{"formula": "AgHgPS4", "sg": "Pc, no. 7", "xc": "r²SCAN", "conduction-band effective mass [m_e]": 0.34}
{"formula": "fluorite-type BaBr2", "sg": "Fm-3m, no. 225", "xc": "r²SCAN", "E_f [eV atom⁻¹]": -2.67, "measured": "BaBr2 (Pnma): formation enthalpy = -2.6073 eV/atom (298 K)"}
{"formula": "Y4IrIn", "sg": "F-43m", "case": "(110) surface, ending in In over 5 Y and, on the other side, ending in Y6Ir2In2 over In", "xc": "r²SCAN", "average surface energy [J m⁻²]": 1.20, "mean direction-averaged surface stress (tensile positive) [N/m]": 0.5}
{"formula": "Y4RuIn", "sg": "F-43m, no. 216", "xc": "r²SCAN", "ε″ (interband, 3 eV)": 13, "ε″ (interband, 5 eV)": 6.0}
{"formula": "SrLaMgTaO6", "sg": "Pc", "case": "F on O's site, site 2a at 0.0 0.48 0.79, in the growth that favours it most", "xc": "r²SCAN with HSE06 band edges", "remark": "further charges may be stable", "ΔEf(q = +1) with the Fermi energy at the VBM [eV]": -3.57, "ΔEf(q = 0) with the Fermi energy at the VBM [eV]": 1.33}
{"formula": "GaN", "xc": "r²SCANh", "volume [Å3/atom]": 11.3, "measured": "volume = 11.52 Å³/atom (diffraction)"}
{"formula": "Sc8InGa2", "sg": "Immm, no. 71", "xc": "r²SCAN", "average net Bader charge per Sc atom [e]": 1.01, "average net Bader charge per In atom [e]": -2.71, "average net Bader charge per Ga atom [e]": -2.69}
{"formula": "K5AuO2S", "sg": "P4/mmm, no. 123", "xc": "PBEsol", "conduction-band effective mass [m_e]": 0.94}
{"formula": "CmOCl", "sg": "P4/nmm", "xc": "r²SCAN", "spacing between the uppermost valence band and the next one of like spin [eV]": 0.00}
{"formula": "double perovskite Nd2CoMnO6", "xc": "r²SCAN+U", "shear modulus [GPa]": 78.3, "Young's modulus (Y) [GPa]": 204, "Poisson's ratio": 0.30, "calculated density [g/cm^3]": 7.13, "B [GPa]": 172, "AU": 0.28}
{"formula": "ThAg2", "sg": "P6/mmm", "xc": "r²SCAN", "DOS at the Fermi level (SOC included) [per eV per atom]": 0.46}
{"formula": "Sr2B2O5", "sg": "P21/c, no. 14", "xc": "r²SCAN", "band-gap shift per unit pressure [meV/GPa]": 77.9, "calculated slope of Eg versus the natural logarithm of volume [eV]": -5.65, "calculated aV (lowest direct gap) [eV]": -5.65, "B [GPa]": 72.6}
{"formula": "Pmn21 AgCu2PS4(110) on I41/amd ScVO4(110)", "xc": "r²SCAN+rVV10", "interfacial work of separation [J m⁻²]": 0.35, "minimum distance across the interface d_min [Å]": 2.11, "interfacial dipole energy [eV]": -0.04}
{"formula": "YFe6Ge6", "sg": "Cmcm, no. 63", "xc": "r²SCAN", "D(EF) [per eV per atom]": 0.35}
{"formula": "O3-NaScO2", "sg": "R-3m, no. 166", "case": "electrons in the conduction band", "xc": "HSE06+SOC", "maximum S²σ/τ at 300 K [×10¹⁰ W/(m K² s)]": 15, "maximum S²σ/τ at 600 K [×10¹⁰ W/(m K² s)]": 42, "maximum S²σ/τ at 900 K [×10¹⁰ W/(m K² s)]": 72}
{"formula": "InSbTe2", "sg": "R3m", "case": "holes", "xc": "HSE06+SOC", "900 K Seebeck coefficient when doped to 1e+19 carriers per cubic centimeter [uV/K]": 13, "900 K Seebeck coefficient when doped to 1e+20 carriers per cubic centimeter [uV/K]": 87, "900 K Seebeck coefficient when doped to 1e+21 carriers per cubic centimeter [uV/K]": 78}
{"formula": "TiS2", "sg": "P63mc, no. 186", "case": "holes", "xc": "r²SCAN+SOC", "remark": "The undoped crystal's own electrons and holes change the coefficient by 10 μV/K or more up to 10¹⁸ per cm³ at 300 K, up to 10²⁰ at 600 K and up to 10²⁰ at 900 K, and the second set's often at heavier doping and lower temperature too. Those values hang on the gap, and on giving electrons and holes the same relaxation time. r2SCAN usually makes a gap too narrow. HSE06 gives these bands a gap of 0.68 eV", "maximum S²σ/τ at 300 K [×10¹⁰ W/(m K² s)]": 10, "maximum S²σ/τ at 600 K [×10¹⁰ W/(m K² s)]": 29, "maximum S²σ/τ at 900 K [×10¹⁰ W/(m K² s)]": 52}
{"formula": "N3SO2F", "sg": "Cc, no. 9", "xc": "r²SCAN+rVV10", "n(F 2p) per atom summed over filled states": 5.4, "barycentre of the filled part of the F 2p band referenced to the valence band edge Ev [eV]": -5.00}
{"formula": "diplatinum silicide (112)/InGaSb2(100) [zincblende (110)] Schottky contact", "xc": "r²SCAN+rVV10 with HSE06 band edges", "remark": "this method failed a lab check: a barrier's change between two metals on one substrate", "barrier height ΦBn [eV]": -0.18, "barrier height ΦBp [eV]": 0.29}
{"formula": "LaSiTe3", "sg": "P21/c, no. 14", "xc": "r²SCAN+rVV10", "E above hull [meV/atom]": 1, "cohesive energy [eV atom⁻¹]": 4.33, "calculated density [g/cm^3]": 5.69, "spin-orbit-corrected formation energy per atom [eV atom⁻¹]": -1.008}
{"formula": "Mg2NiZnGe2", "sg": "P-4m2, no. 115", "xc": "PBEsol", "magnetization M [μ_B/atom]": 0.00}
{"formula": "Ba7Ca2Mn5O20", "sg": "R-3m, no. 166", "xc": "r²SCAN+U", "remark": "has imaginary modes", "largest imaginary phonon frequency [1/cm]": -29, "maximum phonon frequency [1/cm]": 901, "highest LO phonon frequency at Γ [1/cm]": 897}
{"formula": "Fr4RbHg3F12", "sg": "Im-3m, no. 229", "xc": "HSE06", "calculated band gap in one spin channel [eV]": 4.28}
{"formula": "Sc4GeS3", "sg": "I4/mmm, no. 139", "xc": "SOGGA", "density of states N(E) averaged over approximately EF ± 0.2 eV [states/eV per atom]": 0.378}